{"compound": "Cu2Fe3PdO8", "space_group": "R-3m", "method": "HSE06", "calculated smallest direct band-gap energy Eg,dir [eV]": 0.69}
{"compound": "LiZrAsO5", "space_group": "C2/c", "method": "HSE06", "calculated minimum direct band gap [eV]": 5.712}
{"compound": "CaGa2Si2As2", "space_group": "R-3m", "system": "wavelength: 850, thickness: 1000, diameter: 20, bias: 1, gap: HSE06, bands: hse06", "method": "a photodiode's simulation (drift-diffusion, with HSE06's gap and carriers and r²SCAN+rVV10's spectrum)", "photodetector bandwidth [GHz]": 22.71, "quantum efficiency at a wavelength of 850 nm [%]": 54, "bandwidth-efficiency product (BEP) [GHz]": 12.22, "J_sat [A/cm²]": 2140.8}
{"compound": "La4Ir2Te", "space_group": "R-3m", "method": "r²SCAN+rVV10", "unscreened intraband plasma energy [eV]": 1.47, "smallest principal value of unscreened ħω_p [eV]": 1.10, "ħω of the lowest plasmon [eV]": 12.56, "fraction of incident sunlight absorbed by an opaque specimen [%]": 52, "VLT (10 nm film) [%]": 47, "hyperbolic bandwidth [eV]": 0.00}
{"compound": "Cu2RhTeO6", "space_group": "P-1", "method": "r²SCAN+U", "Bader volume averaged over Cu sites [Å3]": 12.3, "Bader volume averaged over Rh sites [Å3]": 12.1, "Bader volume averaged over Te sites [Å3]": 9.6, "Bader volume averaged over O sites [Å3]": 12.9}
{"compound": "Fe7Ni3", "space_group": "C2/m", "method": "r2SCAN", "theoretical density [g/cm³]": 8.17, "E_hull (compound itself excluded from the hull) [meV atom⁻¹]": 39, "cohesive energy (E_coh) [eV per atom]": 4.70, "total DOS at the Fermi energy [per eV per atom]": 0.68}
{"compound": "blossite (copper pyrovanadate)", "system": "(110) face, top layer 3 O (out of CuVO4), then CuVO (out of CuVO4) and V, from the bulk band edges", "method": "HSE06", "surface EA [eV]": 5.38}
{"compound": "ordered MgTe0.5Se0.5", "space_group": "R-3m", "method": "r2SCAN", "electron eff. mass (ab plane) [m₀]": 0.27, "me*[001] [m₀]": 0.28}
{"compound": "Sc4W2Al3C3", "space_group": "C2/c", "method": "r2SCAN", "tungsten electric field gradient (Vzz) [×10²¹ V/m²]": 11.9, "asymmetry parameter η of the W EFG tensor": 0.79}
{"compound": "CoSn(BO3)2", "space_group": "R-3", "method": "r²SCAN+U", "Co magnetic moment [μB]": 2.66}
{"compound": "PuRh3", "space_group": "Pm-3m", "system": "+1.2% biaxial strain in the (111) plane", "method": "PBEsol", "mean atomic volume [Å3/atom]": 15.4, "observed": "unstrained PuRh3 (Pm-3m): volume 16.51 Å³/atom (diffraction)"}
{"compound": "Bi3AuSe2", "space_group": "P-3m1", "method": "r²SCAN+rVV10", "density of states at the Fermi level [per eV per atom]": 0.40}
{"compound": "CaYAuSn", "space_group": "F-43m", "method": "r2SCAN", "CIELAB lightness": 77, "CIELAB a* (+ red, − green)": -2, "CIELAB b*": -2, "C*ab": 2}
{"compound": "C15H16N4O4", "space_group": "C222_1", "method": "r²SCAN+rVV10", "mean atomic volume [Å3/atom]": 9.1}
{"compound": "Ti0.95Hf0.05O2", "space_group": "Pbca", "system": "disordered solid solution", "method": "r2SCAN", "ΔE_mix [meV atom⁻¹]": 3.9, "regular-solution interaction parameter [eV per shared site]": 0.247, "theoretical density [g/cm³]": 4.41, "relative excess volume V^E/V_Vegard [%]": 0.0}
{"compound": "MgNb4Ru5", "space_group": "P4/mmm", "method": "r2SCAN", "theoretical density [g/cm³]": 9.53}